According to r2SCAN, MgPdF4 in I4/mcm has a volume of 11 Å³ per atom.

At the r²SCAN+rVV10 level, VNBr2 in C2/m shows a volume of 23 Å³ per atom.

According to HSE06, Fe2O(AsO4) in C2/c has a volume of 12 Å³ per atom.

According to PBEsol, T2-MgAl2C2 has a volume of 11 Å³ per atom. When it is measured, the volume is 11.49 Å³/atom (298 K, diffraction).

According to r²SCAN+rVV10, BeZrTe in I4/mmm has a volume of 20 Å³ per atom.

At the PBE level, cubic Rb2Te (ε_[001] = -1%, uniaxial) shows a volume of 53 Å³ per atom.

According to HSE06, CuScTe2 in P63mc has a volume of 27 Å³ per atom.

At the r2SCAN level, Li2CoSnS4 in Pc shows a volume of 21 Å³ per atom. In the lab, it shows a volume of 21.15 Å³/atom (296 K, diffraction).

At the r2SCAN level, AgGe4P3 in Amm2 shows a volume of 22 Å³ per atom.

At the PBE level, zinc-blende BP in F-43m ((110) in-plane biaxial strain of +0.75%) shows a volume of 12 Å³ per atom. In the lab, unstrained BP (F-43m) shows a volume of 11.77 Å³/atom (diffraction).

According to r²SCAN+rVV10, MnUNS in P4/nmm has a volume of 15 Å³ per atom.

At the PBE0 level, BeCO3 in Pna21 shows a volume of 11 Å³ per atom.

At the r2SCAN level, SbSeI in C2/m shows a volume of 36 Å³ per atom. As measured, SbSeI (Pnma) has a volume of 31.15 Å³/atom (diffraction).

According to r²SCAN+rVV10, Hf2RePd in Fm-3m has a volume of 17 Å³ per atom.

At the GFN1-xTB (tight binding) level, zinc-blende AlAs shows a volume of 22 Å³ per atom. When it is measured, the volume is 22.67 Å³/atom (diffraction).

At the r2SCAN level, cubic K3Bi in Fm-3m (at 1.5 GPa) shows a volume of 36 Å³ per atom. In experiments on K3Bi (P63/mmc) at ambient pressure, the volume is 45.17 Å³/atom (diffraction).

According to MACE-MPA-0 (machine-learned potential), NaAg2 in Fd-3m ((001) in-plane biaxial strain of +1.5%) has a volume of 22 Å³ per atom. Experimentally, unstrained NaAg2 (Fd-3m) has a volume of 20.72 Å³/atom (diffraction).

At the r2SCAN level, SnMoN2S in P3m1 shows a volume of 16 Å³ per atom.

At the BEEF-vdW level, cubic Laves phase LaAl2 shows a volume of 22 Å³ per atom.

At the r²SCAN+rVV10 level, Cd2As3I in C2/c shows a volume of 27 Å³ per atom. Experiment gives it a volume of 26.35 Å³/atom (diffraction).

At the PBE level, ordered Sn0.1Ge0.1Si0.8 in Cm shows a volume of 22 Å³ per atom.

According to PET-MAD-S 1.6 (machine-learned potential), hcp Lu has a volume of 28 Å³ per atom. In the lab, it shows a volume of 29.69 Å³/atom (diffraction).

According to r2SCAN, Mn2FeB4 in Immm has a volume of 8 Å³ per atom.

According to r2SCAN, LuYMgHg in F-43m has a volume of 25 Å³ per atom.